{"formula": "hexagonal CsY2TlS4", "sg": "P-6m2", "xc": "GGA-PBEsol", "volume per atom [Å3/atom]": 26.4}
{"formula": "SiP", "sg": "R-3m", "case": "at 4.5 GPa", "xc": "PBEsol+D3(BJ)", "volume per atom [Å3/atom]": 17.4, "experiment": "SiP (Cmc21) at ambient pressure: volume 20.64 Å³/atom (293 K, diffraction)"}
{"formula": "PtSi2", "sg": "Cmce", "xc": "r²SCAN", "volume per atom [Å3/atom]": 15.5}
{"formula": "orthorhombic AuSnSe", "sg": "Pnma", "xc": "r²SCAN+rVV10", "volume per atom [Å3/atom]": 24.1}
{"formula": "orthorhombic PdIn2", "sg": "Fddd", "xc": "r²SCAN", "volume per atom [Å3/atom]": 20.5}
{"formula": "cubic NbVMo2", "sg": "F-43m", "xc": "LAK", "volume per atom [Å3/atom]": 16.4}
{"formula": "orthorhombic potassium cyanide", "sg": "Pmmn", "xc": "r²SCAN", "volume per atom [Å3/atom]": 22.6}
{"formula": "rhombohedral vanadium(III) oxide", "xc": "r²SCAN", "volume per atom [Å3/atom]": 10.0, "experiment": "volume 9.86 Å³/atom (diffraction)"}